First-principles data

At the r²SCAN+U level, Li2CrCl4 (C2/m) shows an atomic volume of 20 Å³/atom. Measurements on Li2CrCl4 (C2/c) find a volume of 20.39 Å³/atom (diffraction). At the r2SCAN meta-GGA level, Rb2NbO2F3 (Pnma) shows an atomic volume of 17 Å³/atom. At the TM level, KAsO3 (R-3) shows an atomic volume of 13 Å³/atom. Measurements on KAsO3 (P21/c) find a volume of 17.39 Å³/atom (300 K, diffraction). At the DFT-LDA level, LiAlSe2 (I-42d) (-2.4% [100] uniaxial strain) shows an atomic volume of 22 Å³/atom. At the MACE-MPA-0 (machine-learned potential) level, Pt5GeP (P4/mmm) shows an atomic volume of 16 Å³/atom. At the r²SCAN+U level, Ba3ScMo2O9 (Cm) shows an atomic volume of 14 Å³/atom. At the HSE06 hybrid DFT level, Ni3Sn (P6_3/mmc) (ε_biax = -1.6% in the (10-10) plane) shows an atomic volume of 12 Å³/atom. In the lab, unstrained Ni3Sn (P63/mmc) shows a volume of 12.89 Å³/atom (diffraction). At the HSE06 hybrid DFT level, Hf5ZrC2 (C2/m) shows an atomic volume of 19 Å³/atom. According to r2SCAN meta-GGA, Mg8Ga2Al (Immm) has an atomic volume of 21 Å³/atom. At the HSE06 hybrid DFT level, La2HfSn2 (Immm) shows an atomic volume of 30 Å³/atom. At the r2SCAN meta-GGA level, YPdSn2 (P4/nmm) shows an atomic volume of 23 Å³/atom. At the rVV10 level, C10H4Cl4N2O2 (C2/c) (at 4.5 GPa) shows an atomic volume of 11 Å³/atom. When C10H4Cl4N2O2 (C2/c) at ambient pressure is measured, the volume is 13.57 Å³/atom (173 K, diffraction). According to DFT (PBEsol), fcc Ca (Fm-3m) has an atomic volume of 41 Å³/atom. In experiments on it, the volume is 43.34 Å³/atom (diffraction). At the r2SCAN meta-GGA level, K2CdSnS4 (I-42m) (at 1.5 gigapascals) shows an atomic volume of 24 Å³/atom. According to DFT (PBEsol), MgTl2SnS4 (I-42m) has an atomic volume of 24 Å³/atom. At the N12 level, SnTi3C2Se2 (P3m1) shows an atomic volume of 15 Å³/atom. At the r2SCAN meta-GGA level, LiGe2 (R-3m) shows an atomic volume of 20 Å³/atom. At the r2SCAN meta-GGA level, Ca2ZnWN4 (Pmn21) shows an atomic volume of 15 Å³/atom. According to DFT (PBEsol), Rb2Cu2HfTe4 (C2/m) has an atomic volume of 29 Å³/atom. At the HSE06+D3 level, K4HgAs2 (R-3m) shows an atomic volume of 36 Å³/atom. Measurements on K4HgAs2 (R-3m) find a volume of 37.93 Å³/atom (diffraction). According to r2SCAN meta-GGA, RbKCl2F12 (R-3) (ε_biax = -2% in the (11-20) plane) has an atomic volume of 14 Å³/atom. At the r2SCAN meta-GGA level, Li2TiTeO6 (Pnn2) shows an atomic volume of 10 Å³/atom. At the DFT (PBEsol) level, Sr3Pd6Sn3As2P (Fmm2) shows an atomic volume of 21 Å³/atom. At the r2SCAN meta-GGA level, ScAlB3 (Cmcm) shows an atomic volume of 10 Å³/atom. According to r²SCAN+rVV10, PbThCl6 (P-1) (NSP calculation) has an atomic volume of 28 Å³/atom. According to DFT (PBE), chromite (FeCr2O4) has an atomic volume of 10 Å³/atom. Experiment gives it a volume of 10.50 Å³/atom (diffraction). At the r2SCAN meta-GGA level, CuZnGa (P-62m) shows an atomic volume of 14 Å³/atom. According to r²SCAN+rVV10, LaMnCoGe2 (I-4m2) (remark: doubtful) has an atomic volume of 18 Å³/atom. According to PET-MAD-S 1.6+D3(BJ) (machine-learned potential), C30H12O4 (P-1) (at 4 gigapascals) has an atomic volume of 8 Å³/atom. In experiments on C30H12O4 (P-1) at ambient pressure, the volume is 9.64 Å³/atom (100 K, diffraction). According to r²SCAN+U, Ra2CrPuO6 (Fm-3m) has an atomic volume of 15 Å³/atom. At the HSE06 hybrid DFT level, Cu2Te2S (C2/m) (-3% biaxial strain in the (001) plane) shows an atomic volume of 22 Å³/atom. According to r²SCAN+SOC, InB4NSb4 (R3m) has an atomic volume of 18 Å³/atom.